Computed values

| Formula | Space group | Case | Functional | Result | measured |
|---|---|---|---|---|---|
| Fm-3m Rb2PbCl6(110) on I-42d CuGaS2(110) | - | - | r2SCAN+rVV10 with HSE06 band edges | valence offset (film less substrate) -1.22 eV; conduction offset (film less substrate) -1.13 eV | - |
| TiSi2 (titanium silicide) | Cmmm, No. 65 | - | GGA-PBEsol | volume 14.3 Å³ per atom | TiSi2 (Fddd): volume 14.14 Å³/atom (diffraction) |
| SrPt4P6 (strontium platinum phosphide) | C2/c, No. 15 | - | r²SCAN | highest polar longitudinal frequency 463 cm-1 | - |
| C15H14N2O2S | P-1, No. 2 | - | r2SCAN+rVV10 | field gradient Vzz (S) 20.4 ×10²¹ V/m²; field gradient's asymmetry (S) 0.80; quadrupole coupling size (S) 34.2 MHz; highest NQR line (S) 18.9 MHz | - |
| RaPbF6 | R-3 | - | r²SCAN | energy of formation -2.95 eV per atom | - |
| LaCuOS | P4/nmm | Mg on La's site | r2SCAN with HSE06 band edges | transition level above valence band (0/-1) 0.04 eV; transition level below conduction band (0/-1) 2.85 eV | - |
| Rh3Si | I4/mcm | - | r²SCAN | nearest neighbours (Rh–Si) 2.40 Å | - |
| Hf2NbTe2 (hafnium niobium telluride) | I4/mmm, No. 139 | - | PBEsol + spin-orbit coupling | plasma energy (a) 4.0 eV; plasma energy (c) 2.2 eV | - |
| CrTe2F | R-3m, No. 166 | - | r2SCAN+rVV10 | magnetisation 0.33 T; spin polarisation at Fermi level 64 % | - |
| rutile MnO2 | - | +1.5% (001) biaxial strain, out-of-plane dimension fixed | MACE-MPA-0 (machine-learned potential) | energy relative to the unstrained cell 4.025 meV/atom; mean in-plane stress, positive in tension 4.173 GPa | - |
| RhSiSe | P2_1/c, No. 14 | temperature: 300, grain: 20 | r2SCAN+rVV10 | lattice thermal conductivity along c at 300 K by the Boltzmann equation in r2SCAN 22.74 W/(m K) | - |
| Hf5O2N5 | C2/m, No. 12 | - | r²SCAN | interband ε2 (0.5 eV) 1.4; interband ε2 (0.75 eV) 2.0; interband ε2 (1 eV) 2.5; interband ε2 (1.25 eV) 1.8; interband ε2 (1.5 eV) 2.9; interband ε2 (2 eV) 3.4 | - |
| Zn2SnO4 | P4122 | - | r²SCAN | shear modulus 65 GPa; Young's modulus 172 GPa | - |
| Y8As3PSe4 | R-3m, No. 166 | - | r²SCAN | states at the Fermi level per eV per atom of its element (Y 4d) 0.60; states at the Fermi level per eV per atom of its element (As 4s) 0.003; states at the Fermi level per eV per atom of its element (As 4p) 0.078; states at the Fermi level per eV per atom of its element (P 3p) 0.061; states at the Fermi level per eV per atom of its element (Se 4p) 0.081 | - |
| Y-Ag-In compound Y4AgIn3 | P4/mmm, No. 123 | - | r²SCAN | mean Bader basin volume (Y) 18.2 Å³; mean Bader basin volume (Ag) 29.9 Å³; mean Bader basin volume (In) 34.8 Å³ | - |
| NaSc(CN2)2 | Pbcn, No. 60 | - | r²SCAN | mean Bader basin volume (Na) 8.6 Å³; mean Bader basin volume (Sc) 8.9 Å³; mean Bader basin volume (C) 6.7 Å³; mean Bader basin volume (N) 17.6 Å³ | - |